DFT results

formula & space group & expt. & method & remark & result \\
\hline
tetragonal VRb$_{2}$Br$_{4}$Cl$_{2}$ & I4/mmm, No. 139 & - & HSE06 & - & highest V on-site moment magnitude within atom-centered spheres 0.96 Bohr magnetons \\
Mn5O8 & C2/m & ordered moment = 2.4 μB (for Mn, 9 K, neutron powder diffraction) & HSE06 & - & highest Mn on-site moment magnitude within atom-centered spheres 4.13 Bohr magnetons \\
tetragonal NbK$_{2}$F$_{6}$ & P4$_{2}$/mnm, No. 136 & - & HSE06 & - & highest Nb on-site moment magnitude within atom-centered spheres 0.48 Bohr magnetons \\
NiWO(PO4)2 & Pnma & - & HSE06 & - & highest Ni on-site moment magnitude within atom-centered spheres 1.72 Bohr magnetons \\
SrNpO2(SeO3)2 & P-1 & - & HSE06 & - & highest Np on-site moment magnitude within atom-centered spheres 0.80 Bohr magnetons \\
triclinic SnAgK$_{2}$F$_{8}$ & P$\bar{1}$, No. 2 & - & HSE06 & - & highest Ag on-site moment magnitude within atom-centered spheres 0.57 Bohr magnetons; highest F on-site moment magnitude within atom-centered spheres 0.11 Bohr magnetons \\
orthorhombic RuPaNi$_{2}$O$_{8}$ & Cmmm, No. 65 & - & HSE06 & - & highest Ni on-site moment magnitude within atom-centered spheres 1.67 Bohr magnetons; highest Ru on-site moment magnitude within atom-centered spheres 0.47 Bohr magnetons \\
triclinic IrCsHF$_{6}$ & P1, No. 1 & - & HSE06 & - & highest Ir on-site moment magnitude within atom-centered spheres 0.51 Bohr magnetons \\
monoclinic YAgKBr$_{6}$ & C2, No. 5 & - & HSE06 & - & highest Ag on-site moment magnitude within atom-centered spheres 0.33 Bohr magnetons; highest Br on-site moment magnitude within atom-centered spheres 0.13 Bohr magnetons \\
Rb2KCeF6 & P21/c & - & HSE06 & - & highest Ce on-site moment magnitude within atom-centered spheres 0.93 Bohr magnetons \\
CoIrF6 & R-3, no. 148 & - & HSE06 & - & highest Co on-site moment magnitude within atom-centered spheres 2.64 Bohr magnetons; highest Ir on-site moment magnitude within atom-centered spheres 0.54 Bohr magnetons \\
monoclinic Mn$_{5}$Zn$_{4}$Te$_{3}$O$_{18}$ & C2/c, No. 15 & - & HSE06 & - & highest Mn on-site moment magnitude within atom-centered spheres 4.12 Bohr magnetons \\
monoclinic RbCeC$_{2}$O$_{6}$ & C2/c, No. 15 & - & HSE06 & - & highest Ce on-site moment magnitude within atom-centered spheres 0.95 Bohr magnetons \\
rhombohedral V$_{3}$GaZn$_{2}$O$_{8}$ & R$\bar{3}$, No. 148 & - & HSE06 & - & highest V on-site moment magnitude within atom-centered spheres 1.54 Bohr magnetons \\
xieite (Cr$_{2}$FeO$_{4}$) & - & - & HSE06 & - & highest Fe on-site moment magnitude within atom-centered spheres 3.47 Bohr magnetons; highest Cr on-site moment magnitude within atom-centered spheres 2.43 Bohr magnetons \\
monoclinic Mn$_{2}$CsBr$_{6}$ & C2/m, No. 12 & - & HSE06 & - & highest Mn on-site moment magnitude within atom-centered spheres 4.32 Bohr magnetons \\
monoclinic CeMnO$_{5}$As & C2/c, No. 15 & - & HSE06 & - & highest Mn on-site moment magnitude within atom-centered spheres 3.91 Bohr magnetons; highest Ce on-site moment magnitude within atom-centered spheres 0.94 Bohr magnetons \\
Ba5Nd8Mn4O21 & I4/m & - & HSE06 & 4f moments left out & highest Mn on-site moment magnitude within atom-centered spheres 4.00 Bohr magnetons \\
C22H22CuN8O4 & P-1 & - & HSE06 & - & highest Cu on-site moment magnitude within atom-centered spheres 0.71 Bohr magnetons \\
monoclinic VZnBi$_{2}$O$_{6}$ & Cm, No. 8 & - & HSE06 & - & highest V on-site moment magnitude within atom-centered spheres 0.72 Bohr magnetons \\
triclinic RhCrLi$_{4}$O$_{6}$ & P1, No. 1 & - & HSE06 & - & highest Cr on-site moment magnitude within atom-centered spheres 1.70 Bohr magnetons; highest Rh on-site moment magnitude within atom-centered spheres 0.57 Bohr magnetons \\
Li2AgF4 & C2/c & - & HSE06 & - & highest Ag on-site moment magnitude within atom-centered spheres 0.62 Bohr magnetons \\
monoclinic PbKCs$_{2}$F$_{8}$ & P2/m, No. 10 & - & HSE06 & - & highest F on-site moment magnitude within atom-centered spheres 0.48 Bohr magnetons \\
orthorhombic AgKF$_{3}$ & Pnma, No. 62 & ordered moment = 0.47 μB (for Ag, give or take 0.15, at 2 K, by neutron diffraction, on a powder) & HSE06 & - & highest Ag on-site moment magnitude within atom-centered spheres 0.59 Bohr magnetons; highest F on-site moment magnitude within atom-centered spheres 0.10 Bohr magnetons \\
triclinic SnCrLi$_{2}$F$_{6}$ & P1, No. 1 & - & HSE06 & - & highest Cr on-site moment magnitude within atom-centered spheres 3.08 Bohr magnetons \\
trigonal CrAg$_{2}$GdO$_{4}$ & P$\bar{3}$m1, No. 164 & - & HSE06 & - & highest Gd on-site moment magnitude within atom-centered spheres 6.84 Bohr magnetons; highest Cr on-site moment magnitude within atom-centered spheres 2.62 Bohr magnetons \\
orthorhombic C$_{4}$H$_{8}$O$_{8}$V & Aea2, No. 41 & - & HSE06 & - & highest V on-site moment magnitude within atom-centered spheres 0.71 Bohr magnetons; highest O on-site moment magnitude within atom-centered spheres 0.12 Bohr magnetons \\
monoclinic PuU$_{2}$Ba$_{3}$O$_{9}$ & Cm, No. 8 & - & HSE06 & - & highest Pu on-site moment magnitude within atom-centered spheres 4.29 Bohr magnetons; highest U on-site moment magnitude within atom-centered spheres 1.61 Bohr magnetons \\
monoclinic RuNi$_{2}$Sr$_{6}$O$_{12}$ & C2/m, No. 12 & - & HSE06 & - & highest Ru on-site moment magnitude within atom-centered spheres 1.60 Bohr magnetons; highest Ni on-site moment magnitude within atom-centered spheres 0.88 Bohr magnetons; highest O on-site moment magnitude within atom-centered spheres 0.18 Bohr magnetons \\
trigonal RhCrAsO$_{6}$ & P$\bar{3}$1c, No. 163 & - & HSE06 & - & highest Cr on-site moment magnitude within atom-centered spheres 2.30 Bohr magnetons; highest Rh on-site moment magnitude within atom-centered spheres 0.43 Bohr magnetons \\
monoclinic PbCa$_{2}$NaCl$_{8}$ & P2/m, No. 10 & - & HSE06 & - & highest Pb on-site moment magnitude within atom-centered spheres 0.19 Bohr magnetons; highest Cl on-site moment magnitude within atom-centered spheres 0.12 Bohr magnetons \\
rhombohedral Ta$_{3}$WP$_{6}$O$_{24}$ & R3, No. 146 & - & HSE06 & - & highest W on-site moment magnitude within atom-centered spheres 1.48 Bohr magnetons \\